Computed values

1. tetragonal NbIr4Al5 in P4/mmm, tetragonal: r2SCAN C11 407 GPa, C12 127 GPa, C13 152 GPa, C33 320 GPa, C44 143 GPa, C66 113 GPa
2. FeNbF6 in P-1: GW (G0W0@r2SCAN) separation of the spin-resolved valence band edges Ev↑ and Ev↓ 2.55 eV, separation of the spin-resolved conduction band edges Ec↑ and Ec↓ 0.59 eV, QP weight at the VBM 0.51, quasiparticle weight at the conduction band minimum 0.63
3. triclinic Fe4Ti2O9 in P-1, triclinic: r2SCAN Curie temp. 385 K, mean-field ordering temperature 679 K, paramagnetic Curie–Weiss temperature -179 K, magnon bandwidth 123 meV, spin-wave exchange stiffness D 209 meV Å², exchange stiffness 4.3 pJ/m
4. ScAsTe in P4/nmm: BEEF-vdW E_form -0.93 eV atom⁻¹
5. L12 CrPd3 in Pm-3m: BLYP (remark: not the ground state) density of states within about 0.2 eV of the Fermi energy 1.608 states/eV per atom, average vF 2.386 10⁵ m/s, near-EF spin polarization 51.36 %, maximum spin magnetic moment on a single atom 3.112 μB
6. monoclinic Cs2Li2ThSe4 in C2/m, monoclinic: r2SCAN+rVV10 E_form -1.73 eV atom⁻¹
7. 1T-hafnium disulfide, Mo replacing Hf: r2SCAN+rVV10 with HSE06 band edges (remark: further charges may be stable) FWHM at 300 K of the luminescence from hole capture by a centre of charge -1 0.31 eV
8. monoclinic Na4CoTeO6 in P2/c, monoclinic, at 600 K: r2SCAN+U single-grain lattice thermal conductivity κl (a axis, 100 nm grain) 1.6 W/mK, b-axis lattice thermal conductivity of a single 100 nm grain 1.3 W/mK, single-grain lattice thermal conductivity κl (c axis, 100 nm grain) 1.9 W/mK
9. Li4TaO5 in I4/m: r2SCAN volume dependence of the magnetic moment, ∂ln m/∂ln V 0.20, bulk modulus under hydrostatic loading 84.1 GPa
10. monoclinic Bi2Te2Se in P21/m, monoclinic: r2SCAN with spin–orbit coupling (remark: The undoped crystal's own electrons and holes change the coefficient by 10 μV/K or more up to 10¹⁹ per cm³ at 300 K, up to 10²⁰ at 600 K and up to 10²¹ at 900 K, and the second set's often at heavier doping and lower temperature too. Those values, of which some even have their sign reversed, hang on the gap, and on giving electrons and holes the same relaxation time. r2SCAN usually makes a gap too narrow. HSE06 gives these bands a gap of 0.17 eV) 300 K conductivity-to-relaxation-time ratio (undoped) 0.61 ×10¹⁸ per Ω m s, 600 K conductivity-to-relaxation-time ratio (undoped) 4.2 ×10¹⁸ per Ω m s, 900 K conductivity-to-relaxation-time ratio (undoped) 10 ×10¹⁸ per Ω m s
11. AgRh2F12 in P-1: r2SCAN+rVV10 C24 1.0 GPa, C25 -0.5 GPa, C26 -3.9 GPa, C34 4.3 GPa, C35 4.0 GPa, C36 -3.5 GPa
12. Ge2SiS6 in Ibam: r2SCAN (remark: has imaginary modes) frequency of the most unstable phonon mode -30 cm-1, highest phonon frequency ω_max 613 cm-1, highest LO phonon frequency at Γ 613 cm-1
13. monoclinic In3ThCl7 in Cm, monoclinic: r2SCAN+rVV10 main component Vzz of the EFG tensor at Th 5.81 ×10²¹ V/m², Th-site field-gradient asymmetry parameter 0.29, magnitude of the Th quadrupole coupling constant 437 MHz, max. NQR freq. (Th) 129 MHz
14. monoclinic ordered ZnTe0.5S0.5 in Cm, monoclinic, Te vacancy defect, site 2a at 0.43 0 0.79, in the growth that favours it most: r2SCAN with HSE06 band edges (remark: further charges may be stable) E_form at the VBM (q = +2) 0.41 eV, E_form at the VBM (q = 0) 2.19 eV
15. hexagonal TaMn2 in P63/mmc, hexagonal: r2SCAN E_form -0.09 eV atom⁻¹; vs observed: formation enthalpy = -43 kJ/mol (by direct synthesis calorimetry)
16. orthorhombic CmOI in Pmmn, orthorhombic: HSE06 computed band gap 3.82 eV
17. Pt5TlP in P4/mmm: r2SCAN σ_abs/V for a small spherical nanoparticle in water at λ = 400–700 nm 13 μm²/μm³, σ_abs/V for a small spherical nanoparticle in water at λ = 700–1350 nm 3.5 μm²/μm³
18. tetragonal Nb2Co2In in P4/mbm, tetragonal: PET-OMat-S (machine-learned potential) (remark: without LO-TO splitting) highest Γ-point phonon frequency 279 cm-1
19. monoclinic K2MgVBr6 in P21/c, monoclinic: r2SCAN+U+rVV10 Curie temp. 3.1 K, mean-field ordering temperature 4.0 K, paramagnetic Curie–Weiss temperature 4.0 K, magnon bandwidth 1.0 meV, spin-wave exchange stiffness D 6.0 meV Å², exchange stiffness 0.03 pJ/m
20. tetragonal Pr4O4(AsO4)Br in P42/m, tetragonal: r2SCAN shifted to the HSE06 gap ordinary-ray index of refraction at a wavelength of 589 nm 1.98, refractive index along the c axis at 589 nm 1.94
21. orthorhombic Pr2ZrS5 in Pnma, orthorhombic: r2SCAN rms vibrational amplitude of praseodymium along a single axis at T = 298 K 0.081 Å, rms vibrational amplitude of zirconium along a single axis at T = 298 K 0.076 Å, rms vibrational amplitude of sulfur along a single axis at T = 298 K 0.085 Å
22. monoclinic SrAgCrF6 in P21/c, monoclinic: r2SCAN+U Cr atomic magnetic moment μ(Cr) 2.39 μB
23. monoclinic KLiZrSe3 in P21/m, monoclinic: r2SCAN+rVV10 VB1–VB2 splitting 0.00 eV
24. ErFe2Si2 in I4/mmm: r2SCAN G 71.9 GPa, modulus of elasticity in tension 183 GPa, Poisson ratio 0.27, volumetric mass density 7.28 g/cm3, bulk modulus under hydrostatic loading 134 GPa, universal elastic anisotropy index 0.62